First-principles data

We ran HSE06 on a Hg vacancy (V_Hg) in MgHg2Te3 [Cc] (site 4a at 0.0 0.42 1.0) (remark: further charges may be stable) and found that its (0/2+) CTL above the VBM is 0.19 eV, its (0/2+) CTL below the CBM is 0.87 eV, its (2-/0) CTL above the VBM is 0.47 eV and its (2-/0) CTL below the CBM is 0.58 eV.
We ran r2SCAN+rVV10 on CsPaCl5 [C2/c] and found that its ΔEf is -2.32 eV per atom.
When VCr2P3 [P63/mcm] is calculated with r²SCAN, the largest atom-resolved magnetic moment is 2.47 μ_B, the saturation magnetic polarisation Js is 0.00 T and the Fermi-level spin polarization magnitude is 0.00 %.
We ran r²SCAN on Ni2Ir3Zn3 [Cmmm] and found that its ΔEf is -0.08 eV per atom.
When ZnSiTeO6 [P-31c] (at 600 K) is calculated with r²SCAN, the κL ∥ a (within one 100 nm grain) is 3.7 W/(m K), the κL along b in a single 100 nm grain is 3.7 W/(m K) and the lattice contribution to the thermal conductivity along c within one grain of size 100 nm is 2.2 W/(m K).
We ran GGA-PBEsol on Ag2CuPO4 [P1] (-0.8% uniaxial strain along [001]) and found that its mh* (harmonic average over directions) is 2.319 mₑ, its total energy per atom referenced to zero strain is 0.207 meV per atom and its uniaxial stress σ (positive in tension) is -0.517 GPa.
When Ba4AsP2 [I-42d] is calculated with r2SCAN+rVV10, the P 3p orbital occupancy per atom is 4.8 and the EF-referenced center of mass of the occupied P 3p partial DOS is -0.73 eV.
We ran r²SCAN on Rh2MoIn [P4/mmm] and found that its dNN(Rh–Mo) is 2.70 Å and its dNN(Rh–In) is 2.83 Å.
We ran r²SCAN on Sr2Cu3GaGe4 [P-4m2] and found that its absolute value of the nuclear quadrupole coupling constant of gallium is 14.7 MHz and its highest zero-field quadrupole resonance frequency of the Ga nuclei is 7.36 MHz.
We ran r2SCAN+D3, Reuss's bound, as under hydrostatic pressure on calcite-type MgCO3 and found that its B0 is 116 GPa. As measured, it has a bulk modulus of 117 GPa (magnesite, single crystal, high-pressure single-crystal XRD).
We ran r2SCAN+rVV10 on SbOF3 [Immm] and found that its electron affinity (EA) of a single layer is 6.76 eV, its monolayer thickness excluding van der Waals radii is 3.72 Å, its center-to-center distance between adjacent layers in the bulk is 4.07 Å and its d_min (interlayer, atom to atom) is 2.79 Å.
We ran r2SCAN+rVV10 on non-crystalline (HfO2)0.551(TiO2)0.326(Al2O3)0.124 (remark: a learned potential made the glass) and found that its volumetric mass density is 6.82 g/cm³.